Calculated properties

Sc2Ru12Si7 (P-6)
functional: r2SCAN
Sc 3d projected DOS at the Fermi level (states/eV per Sc atom): 0.56
Ru 4d projected DOS at the Fermi level (states/eV per Ru atom): 1.29
Si 3p projected DOS at the Fermi level (states/eV per Si atom): 0.21

orthorhombic ordered In0.6Ga0.4N (Imm2, No. 44), point defect V_{In}[0] (site 2 of 2), 30-atom cell
functional: LDA
total spin magnetic moment of the cell: 3 Bohr magnetons
maximum local spin moment: 0.824 Bohr magnetons

Lu2Ge2O7 (P-1), Sb on Ge's site, site 2i at 0.23 0.94 0.35
functional: r2SCAN with HSE06 band edges
photoluminescence linewidth at 300 K for recombination of a valence-band hole with the defect in charge state -1: 0.77 eV

Zr2InN MAX phase, +1.5% biaxial strain in the (0001) plane
functional: LDA
V/N: 17 Å³ per atom

hexagonal strontium magnesium fluoride Sr4Mg3F14 (P-62m, No. 189), conduction electrons
functional: r2SCAN+SOC
thermopower at 600 K for a doping level of 1e+18 cm⁻³: -504 μV K⁻¹
thermopower at 600 K for a doping level of 1e+19 cm⁻³: -308 μV K⁻¹
thermopower at 600 K for a doping level of 1e+20 cm⁻³: -131 μV K⁻¹

tetragonal Tl2HgSiSe4 (I-42m, No. 121)
functional: r2SCAN
V/N: 32 Å³ per atom

monoclinic Mg3Hg2Se3Te2 (Cm, No. 8)
functional: r2SCAN
lowest Γ-point phonon frequency excluding acoustic modes (imaginary reported as negative): 19.13 cm^-1

triclinic strontium selenide Sr5Se7 (P-1, No. 2)
functional: r2SCAN+rVV10
elastic tensor component C45: -4.1 GPa
elastic tensor component C46: -3.1 GPa
elastic tensor component C56: 1.9 GPa

hexagonal ordered W0.5Mo0.5S2 (P-6m2, No. 187), point defect S_{W}, in the growth that favours it most
functional: r2SCAN+rVV10 with HSE06 band edges
defect formation energy at the valence band maximum (q = +1): 3.71 eV
defect formation energy at the valence band maximum (q = 0): 3.42 eV
defect formation energy at the valence band maximum (q = -1): 4.34 eV
defect formation energy at the valence band maximum (q = -2): 5.77 eV

orthorhombic Ba4B11O20F (Cmc21, No. 36)
functional: r2SCAN
rate of change of the band gap with pressure: 68.5 meV/GPa
calculated band gap volume deformation potential: -4.22 eV
calculated hydrostatic deformation potential of the lowest direct gap (dE/d ln V): -4.30 eV
modulus of hydrostatic compression: 61.6 GPa

ilmenite-type ZnSnO3 (R-3)
functional: vdW-DF-cx
calculated band-gap energy: 1.5 eV
observed: optical gap = 3.7 eV (at an unstated temperature, by optical absorption)

monoclinic intermetallic Ba2Zn3Ga (Cm, No. 8)
functional: r2SCAN
CIE L*: 76
a* value: 3
b* coordinate in CIELAB colour space: 2
CIELAB chroma C*: 4

YV6Sn6 (P6/mmm)
functional: r2SCAN
real part of the dielectric constant at a wavelength of 633 nm: 2.8
Im(ε) at 633 nm: 16

tetragonal calcium zinc nitride Ca4Zn2N (I41/amd, No. 141)
functional: r2SCAN
logarithmic volume derivative of the magnetic moment: 0.38
modulus of hydrostatic compression: 42.6 GPa

Co3Sn2 (Pnma), (001) surface, ending in Sn over 3 Co
functional: r2SCAN
out-of-plane displacement of outer tin atoms (positive away from the slab centre): -0.02 Å

HfWTiN3 (P-3m1)
functional: r2SCAN
V/N: 10 Å³ per atom